Simulation summary

formula  symmetry  case  measured  theory  remark  result
tetragonal Pt2CoCr  P4/mmm, tetragonal  -  -  DFT (PBEsol)  doubtful  mean density of states in a window of roughly ±0.4 eV centred on EF 1.069 states/eV per atom; spin polarisation in the vicinity of the Fermi level 77.41 %; Voigt–Reuss–Hill shear modulus 144.5 GPa; Hill Young's modulus EH 361.2 GPa; elastic modulus C11 383.2 GPa; elastic modulus C12 167.5 GPa
monoclinic K2ScCO7P  P2_1/m, monoclinic  -  -  r2SCAN meta-GGA  -  electron effective mass 8.80 m_0
orthorhombic MgSiN2  Pna2_1, orthorhombic  -  a = 5.271, b = 6.469, c = 4.984 Å (10 K, time-of-flight neutron powder diffraction, on the paper's own axes), density = 3140 kg/m³ (ceramic, 300 K)  r2SCAN meta-GGA  -  lattice parameter a 5.272 Å; cell length b 6.453 Å; unit-cell parameter c 4.985 Å; mass density 3.149 g/cm^3; mean nearest-neighbour (NN) spacing 1.822 Å; shortest Si–neighbor distance in the first coordination shell 1.732 Å
Fm-3m Au(111) on P-3m1 Ba3MgNb2O9(0001)  -  -  -  r2SCAN+rVV10 with HSE06 band edges  this method failed a lab check: a barrier's change between two metals on one substrate  Schottky barrier Φn 2.61 eV; Schottky barrier Φp 1.64 eV
monoclinic AcCe2Na3S6  C2/m, monoclinic  -  -  r2SCAN+rVV10  -  largest on-site spin moment (sphere-integrated) 0.99 μB
cubic AlIn7As8  F-43m, cubic  As-on-Al antisite, in the growth limit that most favours this defect  -  r2SCAN+rVV10 with HSE06 band edges  further charges may be stable  defect formation energy at mid-gap 1.10 eV
cubic RhRuMnZr  F-43m, cubic  -  -  r2SCAN meta-GGA  -  formation energy -0.56 eV per atom
ZrHfO4  Pc, monoclinic  pair made of a La-on-Zr substitution and a Ta-on-Hf substitution, alloy with ordered site occupancy  -  r2SCAN meta-GGA  -  metastable (-/2-) thermodynamic transition level above the valence band edge 4.31 eV; metastable (2-/3-) thermodynamic transition level above the valence band edge 4.35 eV
monoclinic TiZr8Hf2  C2/m, monoclinic  -  -  r2SCAN meta-GGA  -  D(EF) 1.04 per eV per atom
HfN(100)/ZrSe2(0001) stack, lattice match 2  -  -  -  r2SCAN+rVV10 with HSE06 band edges  this method failed a lab check: a barrier's change between two metals on one substrate  Schottky barrier Φn 0.135 eV; Schottky barrier Φp 0.710 eV
YScGe2O7  C2  -2.4% biaxial strain in the (001) plane  -  DFT (PBEsol)  -  total energy per atom referenced to zero strain 9.103 meV/atom; avg. in-plane stress (+ = tension) -4.733 GPa
NaMgP  P4/nmm  -  -  r2SCAN meta-GGA  -  bulk modulus K 41 GPa
orthorhombic PbNiY  Pnma, orthorhombic  -  -  r2SCAN meta-GGA  -  rms atomic displacement of yttrium per Cartesian direction at 298 K 0.094 Å; rms atomic displacement of nickel per Cartesian direction at 298 K 0.106 Å; rms atomic displacement of lead per Cartesian direction at 298 K 0.087 Å
Ta2C(0001)/Ar(111) interface  -  -  -  r2SCAN+rVV10  this method failed a lab check: work of separation  work per unit area to separate the interface into two free surfaces 0.148 J/m²
rhombohedral CrRbSe2  R3m, rhombohedral  calculated at 600 K  -  r2SCAN meta-GGA  -  phonon frequency at which cumulative κ_lat reaches 50% of the total 60 cm⁻¹; phonon frequency at which cumulative κ_lat reaches 90% of the total 130 cm⁻¹
Al0.75Ti0.25B2  P6/mmm, hexagonal  random alloy  -  r2SCAN meta-GGA  -  atomic volume 8.4 Å^3/atom
FeIr/amorphous HfO2 gate stack  -  -  -  r2SCAN with HSE06 band edges  a learned potential made the glass; doubtful  Schottky barrier Φp 3.339 eV
hexagonal ZnSrSi  P6_3/mmc, hexagonal  holes  -  r2SCAN + spin-orbit coupling  The undoped crystal's own electrons and holes change the coefficient by 10 μV/K or more up to 10²⁰ per cm³ at 300 K, up to 10²⁰ at 600 K and up to 10²¹ at 900 K, and the second set's often at heavier doping and lower temperature too. Those values, of which some even have their sign reversed, hang on the overlap, and on giving electrons and holes the same relaxation time. r2SCAN can close a real gap. HSE06 gives these bands no gap  Seebeck coefficient S at T = 300 K and doping concentration 1e+21 cm⁻³ 15 μV K⁻¹
orthorhombic NaZnSiO4H  P2_12_12_1, orthorhombic  calculated at 300 K  -  r2SCAN meta-GGA  -  phononic part of the thermal conductivity 1.9 W/(m K); lattice thermal conductivity without isotope scattering 1.9 W/(m K); κ_lat (grain size 100 nm) 1.6 W/(m K); lattice thermal diffusivity 0.83 mm²/s; volumetric heat capacity at constant volume 2.34 MJ/(m³ K); heat-capacity-weighted anharmonic phonon linewidth as a percentage of frequency 3.9
hexagonal WC  P6_3/mmc, hexagonal  -  WC (P-6m2): bulk modulus = 384 GPa (multi-anvil XRD equation of state)  DFT (PBEsol)  -  bulk modulus K 401 GPa
AgBiSCl2  Cmcm  -  -  r2SCAN + spin-orbit coupling  The undoped crystal's own electrons and holes change the coefficient by 10 μV/K or more up to 10¹⁹ per cm³ at 900 K, and the second set's often at heavier doping and lower temperature too. Those values hang on the gap, and on giving electrons and holes the same relaxation time. r2SCAN usually makes a gap too narrow. HSE06 gives these bands a gap of 1.55 eV  a-axis Seebeck coefficient αa (undoped, T = 600 K) -757 μV K⁻¹; a-axis Seebeck coefficient αa (undoped, T = 900 K) -535 μV K⁻¹; intrinsic Sbb(600 K) 765 μV K⁻¹; intrinsic Sbb(900 K) 529 μV K⁻¹; undoped c-axis Seebeck coefficient at 600 K 75 μV K⁻¹; undoped c-axis Seebeck coefficient at 900 K 168 μV K⁻¹
trigonal Mn2BaCs3Br9  P-3m1, trigonal  -  -  r2SCAN+U+rVV10  -  energy offset ΔE to the next same-spin valence band 0.00 eV
tetragonal VTa5  P4/mmm, tetragonal  +3% axial strain in the [110] direction  -  rev-vdW-DF2  -  computed bandgap 0.00 eV
β-Al0.25In0.25Ga1.5O3/β-Al0.5In0.5GaO3 on β-Al0.5In0.5GaO3(001)  -  -  -  a dielectric-dependent hybrid + spin-orbit coupling  -  conduction band offset of β-Al0.5In0.5GaO3 with respect to β-Al0.25In0.25Ga1.5O3 0.0367 eV; computed band gap Eg of β-Al0.25In0.25Ga1.5O3 4.77 eV; computed band gap Eg of β-Al0.5In0.5GaO3 4.66 eV
cubic Mn2CoS4  Fd-3m, cubic  -  -  r2SCAN meta-GGA  -  EFG asymmetry parameter η at the S site 0.00; unsigned quadrupole coupling constant (QCC) of S 0.394 MHz; highest nuclear quadrupole resonance frequency of sulfur 0.197 MHz
alpha-MgCl2  -  calculated at 300 K  -  r2SCAN+rVV10  -  κL,a 10 W/(m K); lattice thermal conductivity along the b axis 10 W/(m K); κph ∥ c 1.4 W/(m K)
tetragonal ZnHgF4  I4_1/a, tetragonal  -  -  G0W0 from HSE06  -  minimum direct G0W0 band gap (HSE06 starting point) 6.11 eV; excess of the smallest direct quasiparticle bandgap over the fundamental one in one-shot GW from HSE06 0.30 eV
tetragonal KSi  I4_1/acd, tetragonal  calculated at 300 K  -  r2SCAN meta-GGA  -  frequency at 50% cumulative lattice thermal conductivity for 100 nm grains 37 cm⁻¹; frequency at 90% cumulative lattice thermal conductivity for 100 nm grains 102 cm⁻¹
orthorhombic Ag2TeS  Cmc2_1, orthorhombic  (100) surface plane, 4.4 Å thick film  -  r2SCAN+rVV10  -  surface electron affinity (EA) 3.74 eV
BaSb3  C2/m  -  -  r2SCAN + spin-orbit coupling  The undoped crystal's own electrons and holes change the coefficient by 10 μV/K or more up to 10²⁰ per cm³ at 300 K, up to 10²⁰ at 600 K and up to 10²¹ at 900 K, and the second set's often at heavier doping and lower temperature too. Those values, of which some even have their sign reversed, hang on the overlap, and on giving electrons and holes the same relaxation time. r2SCAN can close a real gap. HSE06 gives these bands no gap  σ/τ (no doping, third principal direction, T = 300 K) 17 ×10¹⁸ per Ω m s; σ/τ (no doping, third principal direction, T = 600 K) 19 ×10¹⁸ per Ω m s; σ/τ (no doping, third principal direction, T = 900 K) 21 ×10¹⁸ per Ω m s
rhombohedral CuPtSr2  R3m, rhombohedral  -  -  r2SCAN+rVV10  -  Vzz at the Cu nucleus 6.41 ×10²¹ V/m²; EFG asymmetry parameter η at the Cu site 0.00; unsigned quadrupole coupling constant (QCC) of Cu 34.1 MHz; highest nuclear quadrupole resonance frequency of copper 17.1 MHz
tetragonal CuTiSiP  P4/nmm, tetragonal  -  -  r2SCAN meta-GGA  -  small-sphere absorption in water over the 400–700 nm range 12 μm²/μm³; small-sphere absorption in water over the 700–1350 nm range 4.4 μm²/μm³